Task: estimate the r²SCAN+rVV10 result for ZnN$_2$O$_2$F$_4$ (Pmmn).
Answer: volume per atom 11.6 Å3/atom

Task: estimate the r2SCAN result for Ti$_4$BC$_2$ (Cmcm).
Answer: volume per atom 11.6 Å3/atom

Q: What does r2SCAN give for Y$_4$N$_2$Br$_3$Cl$_3$ (Cm)?
A: The volume per atom is 25.0 Å3/atom.

Task: estimate the rVV10 result for C12H12N2Te2 (P-1) (at 8 GPa).
Answer: volume per atom 8.7 Å3/atom
As measured, C12H12N2Te2 (P-1) at ambient pressure has a volume of 11.63 Å³/atom (93 K, diffraction).

Task: estimate the r2SCAN result for MgZn2-type YRe$_2$.
Answer: volume per atom 18.6 Å3/atom

Task: estimate the r2SCAN result for LaPd$_2$VO$_6$ (P$\bar{1}$).
Answer: volume per atom 14.3 Å3/atom

Q: What does r²SCAN+rVV10 give for BiSn$_4$S$_7$ (Cm)?
A: The volume per atom is 24.3 Å3/atom.

Task: estimate the r2SCAN result for SrY2S3 (P-3m1).
Answer: volume per atom 22.9 Å3/atom

Q: What does r2SCAN give for Ca$_2$CuGa$_3$Al$_4$ (P$\bar{4}$m2)?
A: The volume per atom is 19.2 Å3/atom.

Q: What does MS0 give for RbAlGeBr6 (P312)?
A: The volume per atom is 35.3 Å3/atom.

Task: estimate the r2SCAN result for LaFe$_5$ (P6/mmm).
Answer: volume per atom 16.0 Å3/atom

Task: estimate the r2SCAN result for Ca$_2$Ir$_4$GeAs$_3$ (P$\bar{4}$m2).
Answer: volume per atom 17.9 Å3/atom

Q: What does PBEsol give for GaAl$_4$N$_2$P$_3$ (I$\bar{4}$m2) (+0.8% biaxial strain in the (001) plane)?
A: The volume per atom is 15.8 Å3/atom.

Task: estimate the r2SCAN result for Ba$_2$PdCmO$_6$ (Fm$\bar{3}$m).
Answer: volume per atom 14.7 Å3/atom

Task: estimate the LDA result for Nb2CrRu (Fm-3m).
Answer: volume per atom 14.6 Å3/atom

Q: What does r²SCAN+U give for KMn3O6 (C2/m)?
A: The volume per atom is 14.2 Å3/atom.